AsSeCl (P3m1) / PBEsol+D3 / lowest zone-center optical phonon frequency (negative if imaginary): 123.5 cm⁻¹
ordered Ba$_{0.25}$Sr$_{0.75}$Te (Pm$\bar{3}$m) / r2SCAN+rVV10 / K$_0$: 35 GPa
InAu$_3$AgPd$_5$ (C2/m) / r2SCAN meta-GGA / formation energy per atom: -0.23 eV/atom
a-Ta$_{0.8}$Hf$_{0.2}$O$_{2.4}$/GaN gate stack / r2SCAN with hybrid band edges (remark: a learned potential made the glass; this method failed a lab check: barrier for electrons) / electron tunneling barrier: 1.303 eV
Ti2Be3Ge (P63/mmc), (10-13) surface / r2SCAN meta-GGA / specific surface energy: 2.04 J m⁻²
ordered AlAs$_{0.4}$P$_{0.6}$ (R3m) / GW (G0W0@HSE06) / calculated energy gap: 2.29 eV
Mg2NF (R-3m) / DFT (PBEsol) / calculated direct band gap: 0.678 eV
PdPtIn2 (Fm-3m) / r2SCAN meta-GGA / number of electrons in occupied 4d states per Pd atom: 9.4 / E$_F$-referenced center of mass of the occupied Pd 4d partial DOS: -3.25 eV / number of electrons in occupied 5d states per Pt atom: 9.1 / E$_F$-referenced center of mass of the occupied Pt 5d partial DOS: -3.53 eV / number of electrons in occupied 5s states per In atom: 1.0 / E$_F$-referenced center of mass of the occupied In 5s partial DOS: -7.02 eV
MgCd3Te4 (Amm2), Mg vacancy / HSE06 hybrid DFT (remark: further charges may be stable) / (2+/0) level relative to the valence band maximum: 0.41 eV / (2+/0) level's depth below the conduction band minimum: 1.51 eV / (0/2-) level relative to the valence band maximum: 0.64 eV / (0/2-) level's depth below the conduction band minimum: 1.28 eV
FeSeS (P2$_1$/c) / r2SCAN meta-GGA / dE_g/dP: 7.5 meV/GPa / calculated volume deformation potential of the band gap a$_V$: -1.03 eV / calculated direct-gap volume deformation potential a$_V$: -1.63 eV / modulus of hydrostatic compression: 138 GPa
CrBa$_2$Se$_3$ (Pnma) / r2SCAN+rVV10 / formation energy per atom: -1.77 eV/atom
Fe$_2$BaO$_4$ (Cmc2$_1$) / HSE06 hybrid DFT / size of the largest magnetic moment inside any iron atomic sphere: 3.72 Bohr magnetons; vs expt.: ordered moment 3.74 μB (gamma, stuffed tridymite, orthorhombic Cmc2_1, for Fe, 300 K, neutron powder diffraction)
D-type Er$_2$S$_3$ / r2SCAN meta-GGA / m$_e$* along b: 0.33 m0 / electron eff. mass (4° off the (100) normal): 0.80 m0 / conduction-band effective mass at 4° from the c axis: 2.4 m0
Al$_2$O$_3$ (C2/m), Hf$_{i}$ migration, θ-phase, +2 charge state / HSE06 hybrid DFT (remark: r2SCAN's barrier changed by +0.30 eV from the smaller supercell to the larger, so it may not be converged in the cell's size) / E$_m$ along [0 1 0]: 2.70 eV
AlAgPdMg (F$\bar{4}$3m) / r2SCAN meta-GGA / average interband contribution to Im(ε) in the 800–2500 nm range: 5.5
Ir$_7$Rh$_5$ (C2/m) / r2SCAN meta-GGA / imaginary part of the interband dielectric function at 3 eV: 20 / imaginary part of the interband dielectric function at 5 eV: 5.7
Zn$_6$Ca$_5$Ba (Cmmm) / r2SCAN meta-GGA / bandwidth of hyperbolic dispersion: 0.00 eV / average interband contribution to Im(ε) in the 800–2500 nm range: 27
Au$_9$Ag$_2$Sb (P4/mmm) / r2SCAN meta-GGA / formation energy per atom: 0.00 eV/atom
(0001)-oriented AuPtPd surface (P$\bar{3}$m1), slab: large / r2SCAN meta-GGA / oxygen adsorption energy calculated with the r²SCAN functional: 2.91 eV / r²SCAN adsorption energy of OOH: 4.67 eV / r2SCAN adsorption energy of O relative to that of OOH: -1.76 eV
BaSm2PtO5 (P4/mbm), Pt antisite on the Ba site, in the growth environment that most promotes this defect / r2SCAN with HSE06 band edges / midgap formation energy: 3.04 eV
Ge$_6$SnSe$_8$ (R$\bar{3}$) / rev-vdW-DF2 / formation energy per atom: -0.20 eV/atom
Ga$_4$AuCoSc$_2$ (Amm2) / r2SCAN meta-GGA / elastic constant C$_{44}$: 45.0 GPa / elastic constant C$_{55}$: 70.2 GPa / elastic constant C$_{66}$: 93.0 GPa
Mn2AlGe (I4mm), on the lattice of Mn2GaGe / r2SCAN+rVV10 (remark: doubtful: the cells may be in different spin or electronic states, so their differences needn't come from the stated change) / electronic DOS in a window of about ±0.2 eV centered on the Fermi energy: 0.712 states/eV per atom / mean magnitude of the group velocity on the Fermi surface: 1.785 10⁵ m/s
Ga$_2$CuCaSi (Imm2) / DFT (PBEsol) (remark: without LO-TO splitting) / highest-frequency Γ mode without LO–TO splitting: 360 cm⁻¹
Cs2WF6 (P-3m1) / r2SCAN+U / cell volume per atom: 19.1 Å³ per atom
InIr$_2$Mg$_4$Si (P$\bar{6}$m2) / r2SCAN meta-GGA / number of electrons in occupied 3p states per Si atom: 3.4 / E$_F$-referenced center of mass of the occupied Si 3p partial DOS: -3.44 eV
Ga$_4$In$_3$ZnBa$_2$ (P$\bar{4}$m2) / r2SCAN meta-GGA / Fermi-level density of states: 0.35 per eV per atom
C$_9$H$_{11}$Br$_2$NO$_2$ (P$\bar{1}$) / r2SCAN+rVV10 / average Bader volume per C atom: 7.2 Å^3 / average Bader volume per H atom: 5.7 Å^3 / average Bader volume per O atom: 17.2 Å^3 / average Bader volume per N atom: 9.8 Å^3 / average Bader volume per Br atom: 32.8 Å^3
Rh$_3$Mn$_2$La (P6/mmm) / r2SCAN meta-GGA / mean Bader charge on lanthanum atoms: 1.55 e / mean Bader charge on manganese atoms: 0.58 e / mean Bader charge on rhodium atoms: -0.91 e
Li2MgGeS2Se2 (C2) / DFT-LDA / formation energy per atom: -1.01 eV/atom
CrRu2 (Cm), 99Ru Mössbauer spectrum / r2SCAN meta-GGA / site-averaged isomer shift δ$_{IS}$ (rel. to Ru metal): 0.08 mm/s
α-SnS / r2SCAN+SOC (remark: The undoped crystal's own electrons and holes change the coefficient by 10 μV/K or more up to 10¹⁸ per cm³ at 600 K and up to 10¹⁹ at 900 K, and the second set's often at heavier doping and lower temperature too. Those values hang on the gap, and on giving electrons and holes the same relaxation time. r2SCAN usually makes a gap too narrow. HSE06 gives these bands a gap of 0.66 eV) / σ$_{cc}$/τ at zero doping and T = 300 K: 0.00014 ×10¹⁸ per Ω m s / σ$_{cc}$/τ at zero doping and T = 600 K: 0.036 ×10¹⁸ per Ω m s / σ$_{cc}$/τ at zero doping and T = 900 K: 0.29 ×10¹⁸ per Ω m s